Within r2SCAN meta-GGA, Ni6WV [Pmm2] is found to have a nearest neighbours (Ni–Ni) of 2.44 Å, a nearest neighbours (V–Ni) of 2.48 Å and a nearest neighbours (W–Ni) of 2.48 Å.
Within r²SCAN+U, Cu2Na3SbO6 [C2/m] is found to have a mean spins with what they induce (Cu) of 1 μB.
Fr2TlAlF6 [Fm-3m] was studied in DFT (PBEsol), where its bulk modulus equals 41 GPa.
Sr2MgRh4Sb3 [P-4m2] was studied in r2SCAN meta-GGA, where its states at the Fermi level equals 0.64 per eV per atom.
Fr2RbYbF6 [Fm-3m] was studied in r2SCAN meta-GGA, where its formation energy equals -3.43 eV per atom.
Within r2SCAN meta-GGA, Zn5Sc4Y [P4/mmm] is found to have an electrons per atom (filled shells, Y 4d) of 2.6, a band centre from the Fermi level (filled shells, Y 4d) of -1.80 eV, an electrons per atom (filled shells, Sc 3d) of 2.1, a band centre from the Fermi level (filled shells, Sc 3d) of -1.56 eV, an electrons per atom (filled shells, Zn 3d) of 9.9 and a band centre from the Fermi level (filled shells, Zn 3d) of -7.23 eV.
Gd3ONTe2 [Pnma] was studied in r²SCAN and PBEsol, where its strongest infrared line equals 324 cm-1, its strongest infrared line's intensity equals 1725 km/mol, its total infrared intensity equals 6530 km/mol and its highest polar longitudinal frequency equals 600 cm-1.
Within r2SCAN meta-GGA, Zn3Pt [P63/mmc] is found to have a density of 11.61 g/cm³, a mean distance to the nearest neighbour of 2.688 Å, a lattice constant a of 5.412 Å, a lattice constant c of 4.413 Å and a mean distance from the Pt site to its 12 nearest neighbours of 2.701 Å.
Al2ZnSe2S2 [C2] (T = 600 K) was studied in r2SCAN meta-GGA, where its frequency below which heat is carried (50%) equals 43 cm-1 and its frequency below which heat is carried (90%) equals 82 cm-1.
Within r2SCAN meta-GGA, the (001) surface plane of TaCrF6 [I4/mmm] (outermost layer F, subsurface CrTaF4) is found to have an empty surface states below conduction bottom of 0.12 eV and a tensile surface stress averaged over directions of 0.3 N/m.
BiCaKBr6 [P-31c] was studied in r²SCAN+rVV10, where its electron density of states mass equals 8.9 m_e, its effective density of conduction states at 300 K equals 6.7e+20 per cm³, its distance to the next conduction band equals 0.00 eV, its hole mass equals 11 m_e, its hole density of states mass equals 15 m_e and its effective density of valence states at 300 K equals 1.5e+21 per cm³.
Hf9Rb2N12 [P31m] was studied in r2SCAN meta-GGA, where its net magnetic moment equals 0.00 μB per atom.
Within r²SCAN+rVV10, La4Pt2I [R-3m] is found to have a density of 7.59 g/cm³, an energy above competing phases of 73 meV/atom, a cohesive energy of 5.45 eV/atom and a states at Fermi level of 0.91 per eV per atom.
A 2D sheet of Si2Te2I [P-1] (number of layers: 1) was studied in HSE12, where its surface ionization energy equals 5.54 eV.
When unstrained CdTiO3 (Pnma) is measured, the band gap is 2.8 eV (powder, diffuse reflectance). CdTiO3 (cadmium titanate) [P-1] (lattice fixed to that of CuTiO3) was studied in HSE06 hybrid DFT, where its calculated band gap equals 4.41 eV.
InPd3Mg3 [R-3m] was studied in r2SCAN meta-GGA, where its states at the Fermi level equals 0.39 per eV per atom.
Within TPSS, Al2ScSi [I-4m2] is found to have a formation energy of -0.42 eV per atom.
Within r2SCAN meta-GGA, Ti2Nb6Ru [C2/m] is found to have a width of hyperbolic range of 0.00 eV and a mean interband ε2 from 800 to 2500 nm of 64.
Within r2SCAN meta-GGA, the (1-20) surface plane of ReMo5CuCa17O36 [P1] (remark: may be polar) is found to have a surface energy of 0.88 J/m².
Within r²SCAN+rVV10, fcc Cu(100) grown on tetragonal BiOF(001) is found to have a shortest distance across of 2.23 Å and an interface dipole of 0.750 eV.
cristobalite-like boron phosphate was studied in r2SCAN meta-GGA, where its static dielectric constant equals 4.8.
BaGe7N10 [Pc] was studied in r2SCAN meta-GGA, where its shear modulus equals 72 GPa and its Young's modulus equals 182 GPa.
InVTa [Imma] was studied in DFT (PBEsol), where its formation energy equals 0.24 eV per atom.
HoCsS2 [P63/mmc] was studied in r²SCAN+rVV10 and r²SCAN, where its electron Frohlich coupling equals 1.80, its electron polaron binding equals 62 meV and its electron polaron mass equals 0.69 m_e.
TiUKO5 [C2/c] was studied in r²SCAN+U, where its net magnetic moment equals 0.00 μB per atom.
Within r2SCAN meta-GGA, CaSiTeO6 [P312] is found to have an elastic constant (C11) of 322 GPa, an elastic constant (C12) of 127 GPa, an elastic constant (C13) of 58.8 GPa, an elastic constant (C33) of 148 GPa, an elastic constant (C44) of 52.7 GPa and an elastic constant (C15) of -19.2 GPa.
As measured, KMnF3 (Pm-3m) has a volume of 14.70 Å³/atom (298 K, diffraction). KMnF3 [Pnma] was studied in r²SCAN+U, where its volume equals 14.6 Å³ per atom.
BaO (barium oxide) [P63/mmc] was studied in r²SCAN+rVV10, where its hole mass (in the ab plane) equals 1.7 m_e and its hole mass (along c) equals 1.1 m_e.
Within r²SCAN+D3(BJ), IrMgF6 [R-3] is found to have a volume of 12.2 Å³ per atom.
Au6As2O6SeS [R3] was studied in r2SCAN meta-GGA, where its volume equals 19.0 Å³ per atom.
Within r²SCAN with HSE06 band edges, Hf vacancy in half-Heusler HfNiSn [F-43m] (in the growth that favours it most) (remark: further charges may be stable) is found to have a formation energy with Fermi level in mid gap of 3.07 eV.
Sn on Hf's site next to Zr on Hf's site in monoclinic HfO2 [P21/c] was studied in HSE06 hybrid DFT, where its net spin moment (charge 0) equals 0 μB and its net spin moment (charge -2) equals 0 μB.